Computed values

[r2SCAN+U] CaCrSi4O10 [P4/ncc], at 300 K: lattice part of the thermal conductivity along c = 1.0 W/m-K
[r2SCAN+SOC] Sr2Bi2O5 [P21/m], holes: Seebeck coefficient at 300 K and a carrier concentration of 1e+18 cm⁻³ = 640 uV/K, Seebeck coefficient at 300 K and a carrier concentration of 1e+19 cm⁻³ = 442 uV/K, Seebeck coefficient at 300 K and a carrier concentration of 1e+20 cm⁻³ = 245 uV/K, Seebeck coefficient at 300 K and a carrier concentration of 1e+21 cm⁻³ = 85 uV/K
[r2SCAN+D3(BJ)-ATM] In₃AlP₃As [R3m]: E_form = -0.42 eV atom⁻¹
[r2SCAN+rVV10] FeSi (100) covered by NaI (100): work of separation W_sep = 0.862 J/m², shortest interatomic distance across the interface = 2.67 Å, interfacial dipole = -0.892 eV
[DFT (r2SCAN)] Sr₂MgCrN₄ [Pmmn] (remark: without LO-TO splitting): highest phonon wavenumber at q = 0 (without LO–TO splitting) = 928 1/cm
[DFT (r2SCAN)] AgIn₁₂Sn₆ [R3̄]: principal component of the electric field gradient at the silver site = -1.72 ×10²¹ V/m², Ag-site field-gradient asymmetry parameter = 0.00, principal component of the electric field gradient at the tin site = 2.73 ×10²¹ V/m², Sn-site field-gradient asymmetry parameter = 0.45
[DFT (r2SCAN)] NaAlF5 [C2/c]: electron band mass = 9.80 m_0
[r2SCAN+rVV10] Rb₃VTe₃Se [R3m]: Bader partial charge averaged over Rb sites = 0.79 e, Bader partial charge averaged over V sites = 1.28 e, Bader partial charge averaged over Te sites = -0.92 e, Bader partial charge averaged over Se sites = -0.90 e
[AMSET without the carriers' screening of phonons (r2SCAN's bands fitted to HSE06's, with spin-orbit coupling)] Mg₃As₂Te₂Se₄ [R3̄m], temperature: 600, bands: hse06, carriers: electrons, doping: 19: thermoelectric power from AMSET for 10¹⁹ electrons/cm³ at 600 K = -372 uV/K, n-type PF_max at 600 K calculated with AMSET = 18.5 μW/(cm K²), maximum n-type power factor along the best axis at 600 K (AMSET) = 26.9 μW/(cm K²), AMSET n-type PF_best/PF_worst at 600 K and the optimal doping for the best axis = 14.8, ZT at optimal n-type doping (T = 600 K, assumed κL) = 0.65
[GAM] MgGeTl₂In₂O₈ [Cm]: hole effective mass (harmonic mean over directions) = 1.195 m_0
[r2SCAN+SOC] LaBiF₆ [Amm2], hole carriers: Seebeck coefficient at 600 K and a carrier concentration of 1e+18 cm⁻³ = 782 uV/K, Seebeck coefficient at 600 K and a carrier concentration of 1e+19 cm⁻³ = 583 uV/K, Seebeck coefficient at 600 K and a carrier concentration of 1e+20 cm⁻³ = 385 uV/K, Seebeck coefficient at 600 K and a carrier concentration of 1e+21 cm⁻³ = 188 uV/K
[DFT (r2SCAN)] Nb₂WMoC₄ [P3m1]: electron-phonon resistivity at 300 K = 34.7 micro-ohm cm
[r2SCAN+rVV10] Tl₂CuNpCl₈ [P2/m]: distance to the convex hull = 92 meV atom⁻¹, E_coh per atom = 3.49 eV atom⁻¹, calculated density = 4.75 g/cm³, formation energy per atom including spin-orbit coupling = -1.437 eV atom⁻¹
[HSE06+D3] GaSF [P3m1], at 1 GPa: computed electronic band gap = 4.64 eV
[r2SCAN+rVV10] ZnGaAlTe₃Se [P1]: electron band mass = 0.44 m_0
[TM] NiCuIn [F4̄3m], keeping the NiAuIn lattice: magnetization M = 0.00 μ_B/atom
[r2SCAN shifted to the HSE06 gap+SOC] CsMgScI₆ [P312]: refractive index n (λ → ∞) = 1.91, clamped-ion dielectric permittivity ε(∞) = 3.65, refractive index at a wavelength of 589 nm = 1.99, birefringence in the long-wavelength limit = 0.034, refractive-index anisotropy at 589 nm = 0.052, Abbe number Vd = 13
[r2SCAN+U] Rb₂Na₄Co₂O₅ [P4₂/mnm]: atomic volume = 16.2 Å3/atom [observed: volume = 16.47 Å³/atom (diffraction)]
[r2SCAN with hybrid band edges] Sc₀.₇Ca₀.₃O₁.₁₆N₀.₁₃/GaN stack (remark: a learned potential made the glass): valence band offset (barrier for holes) = -0.013 eV
[DFT (r2SCAN)] Y₄RhAl [F4̄3m]: 400–700 nm absorption cross section per volume of a sphere in water in the small-particle limit = 16 μm²/μm³, 700–1350 nm absorption cross section per volume of a sphere in water in the small-particle limit = 6.0 μm²/μm³
[DFT (r2SCAN)] ZnSeO₃ (zinc selenite) [Pbca], T/K = 600: cubic anharmonic force as a percentage of the harmonic force at classical thermal displacements = 22, % of heat-carrying phonon scattering from 4ph processes = 21, percentage of lattice thermal conductivity from wave-like tunnelling = 38
[DFT (r2SCAN)] amorphous Mn₀.₇₁B₀.₂₉ alloy (remark: a learned potential made the glass): mass density (ρ) = 6.233 g/cm³, average number of nearest neighbors per atom = 11.93, mean bond length ⟨d⟩ = 2.497 Å, formation energy relative to the pure elements = 0.025 eV atom⁻¹
[r2SCAN+U] Rb₃Ba₂NpO₆ [C2/m]: distance to the convex hull = 0.0 meV atom⁻¹, calculated density = 5.87 g/cm³
[DFT (r2SCAN)] V6NiSi [Pm-3]: ε″ (interband, 3 eV) = 18, ε″ (interband, 5 eV) = 11